Calculated properties

CrWOF4 (No. 2) was studied in r²SCAN+U, where its calculated density equals 6.43 g/cc and its signed distance to the hull of all other phases (positive above) equals 117 meV/atom.

K5IO6 (No. 157) was studied in DFT-r2SCAN, where its average volume per atom equals 18 Å3/atom.

Within HSEsol, Mg4CdS5 (C2/m) is found to have a computed minimum vertical gap between the valence and conduction bands of 3.16 eV, a calculated density of 3.46 g/cc and a signed distance to the hull of all other phases (positive above) of 32 meV/atom.

K2P4S11 (No. 5) was studied in DFT-r2SCAN, where its r2SCAN electronic dielectric constant equals 4.65.

Within DFT-r2SCAN, LiMnAs (No. 129) is found to have a largest atom-resolved magnetic moment of 3.80 μB and a μ0M of 0.00 T. In the lab, it shows an ordered moment of 3.72 μB (for Mn, at 1.6 K, by neutron diffraction, on a powder).

NiAs-type RhBi (No. 194) was studied in DFT-r2SCAN, where its formation energy equals -0.2 eV per atom.

Within HSEsol, In3ScO6 (R3) is found to have a computed VBM–CBM gap of 3.7 eV.

AlTiCN (No. 156) (constrained to the AlWCN lattice) was studied in DFT (LDA), where its computed minimum direct band gap equals 0.962 eV.

a TiNbSi4(1 1 0) slab (No. 22) (6.2 Å thick film) was studied in SevenNet-l3i5 (machine-learned potential), where its specific surface energy equals 2.3 J m-2.

Within DFT-r2SCAN, Ta2NiP (Pnma) is found to have a calculated density of 13.17 g/cc, a signed distance to the hull of all other phases (positive above) of -5 meV/atom, a cohesive energy of 6.75 eV per atom and a density of states at the Fermi level of 0.45 per eV per atom.

A sheet of CdGeCl6 was studied in SCAN, where its computed VBM–CBM gap equals 2.9 eV.

Within DFT-PBE, Cs3GdHg3O6 (No. 166) is found to have a calculated density of 5.29 g/cc, a signed distance to the hull of all other phases (positive above) of 19 meV/atom and a cohesive energy of 3.26 eV per atom.